DFT results

Within r2SCAN, the lanthanum rhodium platinum phosphide La₂RhPt₃P₄ (space group P4̄m2) is found to have an energy above hull of 101 meV/atom, a cohesive energy of 5.54 eV/atom, a states at Fermi level of 0.34 per eV per atom, an unenhanced Sommerfeld coefficient of 8.1 mJ/(mol K²), a density of 10.18 g/cm³ and a formation energy with spin-orbit coupling of -1.142 eV/atom.
Within r2SCAN, the lead ruthenium oxide Pb₃RuO₇ (space group Cmmm) is found to have an energy above hull of 21 meV/atom, a cohesive energy of 4.25 eV/atom, a states at Fermi level of 0.17 per eV per atom, an unenhanced Sommerfeld coefficient of 4.5 mJ/(mol K²), a density of 9.05 g/cm³ and a formation energy with spin-orbit coupling of -1.024 eV/atom.
Within r2SCAN, the Sc-Zn compound ScZn₃ (space group Cmcm) is found to have an energy above hull of 5 meV/atom, a cohesive energy of 2.46 eV/atom, a states at Fermi level of 0.41 per eV per atom, an unenhanced Sommerfeld coefficient of 3.88 mJ/(mol K²) and a density of 6.18 g/cm³.
L21 Co₂CrIn was studied in r2SCAN, where its energy above hull equals 209 meV/atom, its cohesive energy equals 3.63 eV/atom, its states at Fermi level equals 0.82 per eV per atom, its unenhanced Sommerfeld coefficient equals 7.76 mJ/(mol K²) and its density equals 8.65 g/cm³.
CuIn (space group C2/m) was studied in r2SCAN, where its energy above hull equals 27 meV/atom, its cohesive energy equals 3.18 eV/atom, its states at Fermi level equals 0.24 per eV per atom, its unenhanced Sommerfeld coefficient equals 1.12 mJ/(mol K²) and its density equals 8.58 g/cm³.
When GaN (P63mc) is measured, the linear thermal expansion coefficient is 5.59 10⁻⁶/K (hexagonal), the linear thermal expansion coefficient is 5.59 10⁻⁶/K (hexagonal, in the basal plane), the linear thermal expansion coefficient is 3.2 10⁻⁶/K (hexagonal, along c) and the heat capacity is 35.2 J/(mol K). wurtzite GaN (space group P63mc) was studied in PBEsol, where its lowest optical phonon at the zone centre (negative if imaginary) equals 137.9 cm⁻¹, its mean linear thermal expansion coefficient at 300 K equals 3.852 10⁻⁶/K, its thermal expansion coefficient across the c axis at 300 K equals 3.926 10⁻⁶/K, its thermal expansion coefficient along the c axis at 300 K equals 3.703 10⁻⁶/K, its mean Grüneisen parameter at 300 K equals 0.839 and its heat capacity at constant pressure at 300 K equals 35.62 J/(mol K).
B2 AlCo (space group Pm3̄m) was studied in PBEsol+DMFT, where its electronic heat capacity coefficient γ equals 2.102 mJ/(mol K²).
Within r2SCAN, the Zr-Co-Pd compound Zr₇Co₂Pd₂ (space group Imm2) is found to have an energy above hull of 89 meV/atom, a cohesive energy of 5.52 eV/atom, a states at Fermi level of 0.90 per eV per atom, an unenhanced Sommerfeld coefficient of 23.4 mJ/(mol K²) and a density of 7.49 g/cm³.
the Ca-Sc-Mg-Au compound CaSc₂MgAu₄ (space group R3̄m) was studied in r2SCAN, where its energy above hull equals 50 meV/atom, its cohesive energy equals 3.96 eV/atom, its states at Fermi level equals 0.54 per eV per atom, its unenhanced Sommerfeld coefficient equals 10.24 mJ/(mol K²), its density equals 9.84 g/cm³ and its formation energy with spin-orbit coupling equals -0.795 eV/atom.
A15 V₃Au (space group Pm3̄n) (ε_[001] = -1%, uniaxial) was studied in PBEsol+DMFT, where its electronic heat capacity coefficient γ equals 37.140 mJ/(mol K²).
Within r²SCAN, harmonic, at constant volume, the copper mercury oxide Cu₂HgO₄ (space group I4₁/a) is found to have a harmonic heat capacity at 298 K by r2SCAN of 135.1 J/(mol K).
Within r²SCAN+rVV10, Hg₃AsSe₄I (space group P6₃mc) is found to have an isochoric heat capacity (50 K) of 119.7 J/(mol K), an isochoric heat capacity (100 K) of 176.4 J/(mol K), an isochoric heat capacity (200 K) of 208.8 J/(mol K), an isochoric heat capacity (298 K) of 216.9 J/(mol K), an isochoric heat capacity (600 K) of 222.3 J/(mol K) and an isochoric heat capacity (1000 K) of 224.1 J/(mol K).
Within r²SCAN+U, AgMnVO4 (space group Pnma) is found to have an isochoric heat capacity (50 K) of 35.0 J/(mol K), an isochoric heat capacity (100 K) of 73.5 J/(mol K), an isochoric heat capacity (200 K) of 116.9 J/(mol K), an isochoric heat capacity (298 K) of 137.9 J/(mol K), an isochoric heat capacity (600 K) of 162.4 J/(mol K) and an isochoric heat capacity (1000 K) of 170.1 J/(mol K).
Within r²SCAN, quasi-harmonic to first order, at constant pressure, with the electrons' part, if any, ordered Ba₀.₅Sr₀.₅F₂ (space group I4₁/amd) is found to have a heat capacity at constant pressure at 300 K by r2SCAN of 71.1 J/(mol K).
the La-Ir-Ga compound La₃Ir₃Ga₂ (space group Cmcm) was studied in r2SCAN, where its energy above hull equals 56 meV/atom, its cohesive energy equals 5.65 eV/atom, its states at Fermi level equals 0.49 per eV per atom, its unenhanced Sommerfeld coefficient equals 9.20 mJ/(mol K²), its density equals 10.55 g/cm³ and its formation energy with spin-orbit coupling equals -0.777 eV/atom.
Within r2SCAN, La4Rh3 (space group I-43d) is found to have a vibrational entropy (50 K) of 79.1 J/(mol K), a vibrational entropy (100 K) of 174.3 J/(mol K), a vibrational entropy (200 K) of 288.4 J/(mol K), a vibrational entropy (298 K) of 356.3 J/(mol K), a vibrational entropy (600 K) of 477.4 J/(mol K) and a vibrational entropy (1000 K) of 566.3 J/(mol K).
Within PBEsol, Mg2SiGeO6 (space group R3) is found to have an entropy at 298.15 K of 125.8 J/(mol K), a long-wavelength refractive index (mean over directions) of 1.843 and a birefringence (extraordinary less ordinary index) of -0.077.
Within r²SCAN+rVV10, the lanthanum indium selenide La₅InSe₄ (space group I4/m) is found to have an energy above hull of 26 meV/atom, a cohesive energy of 5.39 eV/atom, a states at Fermi level of 0.42 per eV per atom, an unenhanced Sommerfeld coefficient of 9.9 mJ/(mol K²) and a density of 6.32 g/cm³.
Within PBEsol+DMFT, the titanium niobium oxide TiNbO₄ (space group Cmmm) is found to have an electronic heat capacity coefficient γ of 8.988 mJ/(mol K²).
In the lab, SrNi2As2 (I4/mmm) shows a Sommerfeld coefficient of 8.7 mJ/(mol K²) (from 0.7 to 3 K, from the heat capacity, on a single crystal). Within PBEsol+DMFT, the strontium nickel arsenide SrNi₂As₂ (space group I4/mmm) (-1.5% biaxial strain parallel to (100)) is found to have an electronic heat capacity coefficient γ of 6.635 mJ/(mol K²).
Within r2SCAN, Zr4Co3Ru (space group Pmmm) is found to have an energy above hull of 8 meV/atom, a cohesive energy of 5.81 eV/atom, a states at Fermi level of 0.58 per eV per atom, an unenhanced Sommerfeld coefficient of 10.88 mJ/(mol K²) and a density of 7.97 g/cm³.
Within r²SCAN+U, BaLaCr2O8 (space group C2) is found to have an energy above hull of 116 meV/atom, a states at Fermi level of 0.52 per eV per atom, an unenhanced Sommerfeld coefficient of 14.6 mJ/(mol K²) and a density of 3.83 g/cm³.
The (10-10) surface of Hf2VN3 (space group P-3m1) (10.8 Å film) was studied in PBEsol+DMFT, where its electronic heat capacity coefficient γ equals 11.166 mJ/(mol K²).
Within PET-MAD, harmonic, at constant volume, on a structure that the potential relaxed and DFT didn't, the silver aluminum sulfide Ag₅AlS₄ (space group I4̄) is found to have a harmonic heat capacity at 298 K by a learned potential of 231 J/(mol K).